- Fm-3m Al(111) on Fm-3m Cs2ZrCl6(110), fit 2: r²SCAN+rVV10 with HSE06 band edges (remark: this method failed a lab check: a barrier's change between two metals on one substrate) n-type SBH 0.627 eV, p-type SBH 4.30 eV
- Sr2SnO4 [Fddd, no. 70]: HSE theoretical band gap 4.09 eV [measured: Sr2SnO4 (Cmce): optical gap = 4.6 eV (roughly, at an unstated temperature, by optical absorption)]
- Y8As3PSe3 [R-3m, no. 166]: r²SCAN+rVV10 interband part of Im ε(ω) at a photon energy of 0.5 eV 41, interband part of Im ε(ω) at a photon energy of 0.75 eV 19, interband part of Im ε(ω) at a photon energy of 1 eV 17, interband part of Im ε(ω) at a photon energy of 1.25 eV 11, interband part of Im ε(ω) at a photon energy of 1.5 eV 6.5, interband part of Im ε(ω) at a photon energy of 2 eV 3.3
- ZrRh3B [Pm-3m, no. 221], holes: HSE06 + spin-orbit coupling maximum S²σ/τ at 300 K 19 ×10¹⁰ W/(m K² s), maximum S²σ/τ at 600 K 46 ×10¹⁰ W/(m K² s), maximum S²σ/τ at 900 K 72 ×10¹⁰ W/(m K² s)
- Cs2CeSc2S6 [C2/m, no. 12]: r²SCAN+rVV10 3p orbital population per S atom (occupied states) 4.8, DOS-weighted average of E − E_VBM over occupied S 3p states -1.42 eV
- film of BaAg2(011) (Imma) on La2SiO5(10-1) (P21/c): r²SCAN+rVV10 minimum distance across the interface d_min 2.59 Å, interface dipole potential -0.28 eV
- Ba3SeS2 [Immm]: r²SCAN+rVV10 shortest Ba–S distance 3.19 Å, shortest Ba–Se distance 3.24 Å
- Ta3CrAl2C [Fd-3m, no. 227]: r²SCAN magnitude of CQ(Cr) 5.26 MHz, Cr NQR frequency ν_NQR (highest line) 2.63 MHz, principal EFG component Vzz at the Al site 1.02 ×10²¹ V/m², (Vxx − Vyy)/Vzz at the Al site 0.00, magnitude of CQ(Al) 3.60 MHz, Al NQR frequency ν_NQR (highest line) 1.08 MHz